According to r²SCAN, GaCaB₃O₇ (No. 67) has a S_vib(50 K) of 5 J/(mol K), a S_vib(100 K) of 24 J/(mol K), a S_vib(200 K) of 80 J/(mol K), a S_vib(298 K) of 138 J/(mol K), a S_vib(600 K) of 287 J/(mol K) and a S_vib(1000 K) of 422 J/(mol K). At the PBEsol+DMFT level, AlZnRh₂ (No. 123) shows an electronic specific heat coefficient Cel/T of 2.896 mJ/(mol K²). At the r²SCAN level, Zr₂Sc₃ (No. 15) shows a hull distance of 19 meV/atom, an energy of cohesion of 4.68 eV atom⁻¹, a N(EF) of 1.40 per eV per atom, an unrenormalized Sommerfeld coefficient γ0 of 16.55 mJ/(mol K²) and a crystal density of 4.39 g cm⁻³. According to r2SCAN+rVV10, magnesium telluride (MgTe) (No. 216) has a constant-volume heat capacity at 50 K of 18.6 J/(mol K), a constant-volume heat capacity at 100 K of 32.0 J/(mol K), a constant-volume heat capacity at 200 K of 43.6 J/(mol K), a constant-volume heat capacity at 298 K of 46.8 J/(mol K), a constant-volume heat capacity at 600 K of 49.0 J/(mol K) and a constant-volume heat capacity at 1000 K of 49.6 J/(mol K). According to PBEsol+DMFT, TiSc₇ (No. 187) has an electronic specific heat coefficient Cel/T of 46.952 mJ/(mol K²). At the r²SCAN level, SnMn₃ (No. 59) shows a hull distance of 12 meV/atom, an energy of cohesion of 3.28 eV atom⁻¹, a N(EF) of 0.70 per eV per atom, an unrenormalized Sommerfeld coefficient γ0 of 6.64 mJ/(mol K²), a crystal density of 7.25 g cm⁻³ and a formation energy with SOC of -0.043 eV atom⁻¹. Measurements on SnMn3 (P63/mmc) find a Sommerfeld coefficient of 32.48 mJ/(mol K²) (single crystal, fit over 2-15 K, low-temperature specific heat). At the r²SCAN level, ZnNiCaSi₂ (No. 119) shows a hull distance of 31 meV/atom, an energy of cohesion of 4.00 eV atom⁻¹, a N(EF) of 0.34 per eV per atom, an unrenormalized Sommerfeld coefficient γ0 of 4.05 mJ/(mol K²) and a crystal density of 4.54 g cm⁻³. According to PBEsol+DMFT, CuLaO₃ (No. 167) has an electronic specific heat coefficient Cel/T of 3.690 mJ/(mol K²). According to PBEsol+DMFT, γ-molybdenum monocarbide (MoC) (-1% biaxial strain parallel to (0001)) has an electronic specific heat coefficient Cel/T of 0.988 mJ/(mol K²). As measured, unstrained MoC (phase not stated) has a Sommerfeld coefficient of 4.4 mJ/(mol K²) (nearly stoichiometric, composition closest to 1:1). According to r²SCAN, TaCrP (Pnma) has a constant-volume heat capacity at 50 K of 11.4 J/(mol K), a constant-volume heat capacity at 100 K of 32.1 J/(mol K), a constant-volume heat capacity at 200 K of 55.8 J/(mol K), a constant-volume heat capacity at 298 K of 64.8 J/(mol K), a constant-volume heat capacity at 600 K of 72.0 J/(mol K) and a constant-volume heat capacity at 1000 K of 73.8 J/(mol K). According to PBEsol+DMFT, CoFeNbMg (No. 129) (superlattice, 1/1 stacking) has an electronic specific heat coefficient Cel/T of 3.692 mJ/(mol K²). According to PBEsol+DMFT, Cu₃Al₂Ni (No. 47) has an electronic specific heat coefficient Cel/T of 4.230 mJ/(mol K²). At the PBEsol+DMFT level, B20 rhodium germanide (RhGe) shows an electronic specific heat coefficient Cel/T of 0.828 mJ/(mol K²). In the lab, it shows a Sommerfeld coefficient of 2.9 mJ/(mol K²) (from 4 to 7 K, from the heat capacity, on a polycrystal). According to r²SCAN, VNi9In2 (P4/mmm) has a hull distance of 27 meV/atom, an energy of cohesion of 4.40 eV atom⁻¹, a N(EF) of 0.55 per eV per atom, an unrenormalized Sommerfeld coefficient γ0 of 15.5 mJ/(mol K²) and a crystal density of 9.33 g cm⁻³. According to r²SCAN, InLa₂Ge₂ (No. 127) has a hull distance of 0.0 meV/atom, an energy of cohesion of 4.47 eV atom⁻¹, a N(EF) of 0.47 per eV per atom, an unrenormalized Sommerfeld coefficient γ0 of 5.55 mJ/(mol K²) and a crystal density of 6.73 g cm⁻³. According to r²SCAN, Au₁₁CaGe (No. 12) has a hull distance of 53 meV/atom, an energy of cohesion of 3.51 eV atom⁻¹, a N(EF) of 0.29 per eV per atom, an unrenormalized Sommerfeld coefficient γ0 of 9.0 mJ/(mol K²), a crystal density of 15.3 g cm⁻³ and a formation energy with SOC of -0.158 eV atom⁻¹. At the PBEsol+DMFT level, a (111)-cut slab of WNb (thickness ≈ 7 Å, Ta substituted for the outermost Nb) shows an electronic specific heat coefficient Cel/T of 6.680 mJ/(mol K²). At the PBEsol, harmonic level, Pd₃NaH₂ (No. 65) shows a PBEsol first phonon gap edge ratio (upper/lower, 1 if gapless) of 1.23, a zero-point vibrational energy calculated with PBEsol of 55.7 meV/atom and a phonon entropy at 298 K calculated with the PBEsol functional of 160.2 J/(mol K). At the r²SCAN level, the Ag₅Zn₈ intermetallic shows a volume change on formation from the elements of -0.83 %, a formation enthalpy ΔHf of -44.6 kJ/mol, an energy relative to the lowest-energy decomposition products of -14.7 kJ/mol, an elastic modulus of 150.700 GPa, a volume modulus of elasticity of 103.6 GPa and a polycrystalline shear modulus of 59.9 GPa. At the r²SCAN level, Ni3Al4 with Co on 5 of 24 Ni sites and Sn on 3 of 32 Al sites shows a volume change on formation from the elements of -6.97 %, a formation enthalpy ΔHf of -0.563 eV/atom and an energy relative to the lowest-energy decomposition products of 0.039 eV/atom. At the r²SCAN level, AgRhSrGe (No. 129) shows a hull distance of 94 meV/atom, an energy of cohesion of 4.04 eV atom⁻¹, a N(EF) of 0.44 per eV per atom, an unrenormalized Sommerfeld coefficient γ0 of 4.12 mJ/(mol K²) and a crystal density of 6.74 g cm⁻³. According to r²SCAN, Zn₃PtCa₂ (No. 194) has a hull distance of 0.0 meV/atom, an energy of cohesion of 2.97 eV atom⁻¹, a N(EF) of 0.48 per eV per atom, an unrenormalized Sommerfeld coefficient γ0 of 6.84 mJ/(mol K²), a crystal density of 6.92 g cm⁻³ and a formation energy with SOC of -0.586 eV atom⁻¹. According to r²SCAN, MoTaCN (No. 44) has a hull distance of 52 meV/atom, an energy of cohesion of 7.20 eV atom⁻¹, a N(EF) of 0.02 per eV per atom, an unrenormalized Sommerfeld coefficient γ0 of 0.20 mJ/(mol K²), a crystal density of 11.87 g cm⁻³ and a formation energy with SOC of -0.704 eV atom⁻¹. At the r²SCAN level, GaVMn₂ (No. 225) shows a hull distance of 0.0 meV/atom, an energy of cohesion of 3.80 eV atom⁻¹, a N(EF) of 0.49 per eV per atom, an unrenormalized Sommerfeld coefficient γ0 of 4.64 mJ/(mol K²) and a crystal density of 6.91 g cm⁻³. According to PBEsol+DMFT, VW₂Se₄Te₂ (No. 156) has an electronic specific heat coefficient Cel/T of 25.515 mJ/(mol K²). According to PBEsol+DMFT, PbRhIrSc₃ (No. 99) has an electronic specific heat coefficient Cel/T of 6.660 mJ/(mol K²). At the PBEsol+DMFT level, Cr8B3C (C2) shows an electronic specific heat coefficient Cel/T of 32.50 mJ/(mol K²). At the PBEsol+DMFT level, PdCaAs (No. 38) shows an electronic specific heat coefficient Cel/T of 3.105 mJ/(mol K²). According to PBEsol+DMFT, Cu₄RhPtMg₂ (No. 139) has an electronic specific heat coefficient Cel/T of 5.384 mJ/(mol K²). At the r2SCAN+rVV10 level, HgAg₂Cs₃Cl₉ (No. 164) shows a hull distance of 7 meV/atom, an energy of cohesion of 2.85 eV atom⁻¹, a N(EF) of 0.22 per eV per atom, an unrenormalized Sommerfeld coefficient γ0 of 7.8 mJ/(mol K²), a crystal density of 4.58 g cm⁻³ and a formation energy with SOC of -1.435 eV atom⁻¹. According to r²SCAN, Ga₁₀Ba₇ (No. 166) has a hull distance of 36 meV/atom, an energy of cohesion of 3.01 eV atom⁻¹, a N(EF) of 0.35 per eV per atom, an unrenormalized Sommerfeld coefficient γ0 of 13.9 mJ/(mol K²) and a crystal density of 5.58 g cm⁻³. According to PET-OMAD-S (machine-learned potential), NbTaN₂ (No. 36) has a frequency of the lowest Γ-point optical mode (negative values denote imaginary frequencies) of 171.5 cm-1, an average linear thermal expansion coefficient at 300 K of 5.399 ×10⁻⁶ K⁻¹, a macroscopic Grüneisen parameter at 300 K of 1.676, a CP(T = 300 K) of 76.32 J/(mol K) and an entropy at 298.15 K of 68.04 J/(mol K).